DFT results

Measurements on KF (Fm-3m) find a linear thermal expansion coefficient of 31 10⁻⁶/K (rock-salt), a Grüneisen parameter of 1.45 (298 K, thermal expansion), a heat capacity of 49.1 J/(mol K) (298 K) and a standard entropy of 66.57 J/(mol K) (298 K).
Task: estimate the LDA result for KF in Fm-3m.
Answer: mean coefficient of linear thermal expansion at T = 300 K 25.69 ppm/°C, Gruneisen gamma at 300 K 1.524, Cp(300 K) 48.28 J/(mol K) and entropy at 298.15 K 61.94 J/(mol K)

Q: What does PET-OMAD-S (machine-learned potential) give for ScNi in Pm3̄m, #221?
A: The mean coefficient of linear thermal expansion at T = 300 K is 12.90 ppm/°C, the Gruneisen gamma at 300 K is 1.662, the Cp(300 K) is 48.10 J/(mol K) and the entropy at 298.15 K is 68.34 J/(mol K).

When HfC (Fm-3m) is measured, the linear thermal expansion coefficient is 6.59 10⁻⁶/K (fcc), the heat capacity is 34.43 J/(mol K) (298 K) and the standard entropy is 39.5 J/(mol K) (cubic, 298 K).
Q: What does PBEsol give for rocksalt HfC?
A: The mean coefficient of linear thermal expansion at T = 300 K is 5.270 ppm/°C, the Gruneisen gamma at 300 K is 1.578, the Cp(300 K) is 37.92 J/(mol K) and the entropy at 298.15 K is 39.16 J/(mol K).

In experiments on KH (Fm-3m), the linear thermal expansion coefficient is 36 10⁻⁶/K (295 K, quoted from Handbook of Physical Quantities) and the heat capacity is 38 J/(mol K) (298 K).
Q: What does PBEsol give for B1 KH (remark: doubtful)?
A: The mean coefficient of linear thermal expansion at T = 300 K is 36.21 ppm/°C, the Gruneisen gamma at 300 K is 1.131, the Cp(300 K) is 39.18 J/(mol K) and the entropy at 298.15 K is 50.36 J/(mol K).

Task: estimate the PBEsol result for B1 ScP.
Answer: mean coefficient of linear thermal expansion at T = 300 K 9.248 ppm/°C, Gruneisen gamma at 300 K 1.433, Cp(300 K) 44.40 J/(mol K) and entropy at 298.15 K 45.72 J/(mol K)

Q: What does PET-OMAD-S (machine-learned potential) give for CsCl-type RuSi in Pm3̄m, #221?
A: The mean coefficient of linear thermal expansion at T = 300 K is 9.692 ppm/°C, the Gruneisen gamma at 300 K is 2.422, the Cp(300 K) is 45.36 J/(mol K) and the entropy at 298.15 K is 50.34 J/(mol K).

Q: What does PBEsol give for BeHg₃Te₄ in P4̄3m, #215?
A: The mean coefficient of linear thermal expansion at T = 300 K is 7.205 ppm/°C, the Gruneisen gamma at 300 K is 0.780, the Cp(300 K) is 190.72 J/(mol K) and the entropy at 298.15 K is 371.68 J/(mol K).

Task: estimate the PET-OMAD-S (machine-learned potential) result for Ta₃V in Fm3̄m, #225.
Answer: mean coefficient of linear thermal expansion at T = 300 K 8.369 ppm/°C, Gruneisen gamma at 300 K 1.780, Cp(300 K) 97.80 J/(mol K) and entropy at 298.15 K 160.68 J/(mol K)

As measured, CaO (Fm-3m) has a linear thermal expansion coefficient of 13.8 10⁻⁶/K (rock salt), a Grüneisen parameter of 1.27, a heat capacity of 10.3 cal/(mol K) (293 K) and a standard entropy of 38.1 J/(mol K) (cubic, 298 K).
Q: What does PET-OMAD-S (machine-learned potential) give for rocksalt CaO in Fm3̄m, #225?
A: The mean coefficient of linear thermal expansion at T = 300 K is 12.08 ppm/°C, the Gruneisen gamma at 300 K is 1.533, the Cp(300 K) is 43.12 J/(mol K) and the entropy at 298.15 K is 41.36 J/(mol K).

Q: What does PET-OMAD-S (machine-learned potential) give for luzonite AlGa3As4 in P-43m?
A: The mean coefficient of linear thermal expansion at T = 300 K is 5.665 ppm/°C, the Gruneisen gamma at 300 K is 0.651, the Cp(300 K) is 185.04 J/(mol K) and the entropy at 298.15 K is 259.20 J/(mol K).

Q: What does PBEsol give for CsCl-type RhAl (at p = 3 GPa)?
A: The mean coefficient of linear thermal expansion at T = 300 K is 7.961 ppm/°C, the Gruneisen gamma at 300 K is 1.901, the Cp(300 K) is 45.06 J/(mol K) and the entropy at 298.15 K is 48.94 J/(mol K).

Q: What does PET-OMAD-S (machine-learned potential) give for Na₂MgZnAs₂ in P4̄m2, #115?
A: The mean coefficient of linear thermal expansion at T = 300 K is 25.58 ppm/°C, the Gruneisen gamma at 300 K is 1.483, the Cp(300 K) is 147.12 J/(mol K) and the entropy at 298.15 K is 216.54 J/(mol K).

Q: What does PBEsol give for Al₄P₃N in P4̄3m, #215?
A: The mean coefficient of linear thermal expansion at T = 300 K is 3.516 ppm/°C, the Gruneisen gamma at 300 K is 0.581, the Cp(300 K) is 158.72 J/(mol K) and the entropy at 298.15 K is 151.84 J/(mol K).

Measurements on Mg2Sn (Fm-3m) find a linear thermal expansion coefficient of 16 10⁻⁶/K (300 K), a Grüneisen parameter of 1.27 (high-temperature value, thermal expansion), a heat capacity of 72.5 J/(mol K) (300 K) and a standard entropy of 101.5 J/(mol K) (298 K).
Q: What does PBEsol give for antifluorite Mg₂Sn?
A: The mean coefficient of linear thermal expansion at T = 300 K is 16.58 ppm/°C, the Gruneisen gamma at 300 K is 1.435, the Cp(300 K) is 72.18 J/(mol K) and the entropy at 298.15 K is 103.23 J/(mol K).

Experimentally, KI (Fm-3m) has a linear thermal expansion coefficient of 40.3 10⁻⁶/K (cubic), a Grüneisen parameter of 1.63 (298.15 K, thermodynamic), a heat capacity of 52.93 J/(mol K) (298 K) and a standard entropy of 106.32 J/(mol K) (298.15 K).
Q: What does LDA give for KI in Fm3̄m, #225?
A: The mean coefficient of linear thermal expansion at T = 300 K is 32.43 ppm/°C, the Gruneisen gamma at 300 K is 1.529, the Cp(300 K) is 51.28 J/(mol K) and the entropy at 298.15 K is 101.44 J/(mol K).

Task: estimate the PET-OMAD-S (machine-learned potential) result for MgTiB₄ in Pmmm, #47.
Answer: mean coefficient of linear thermal expansion at T = 300 K 6.144 ppm/°C, Gruneisen gamma at 300 K 1.098, Cp(300 K) 93.18 J/(mol K) and entropy at 298.15 K 62.64 J/(mol K)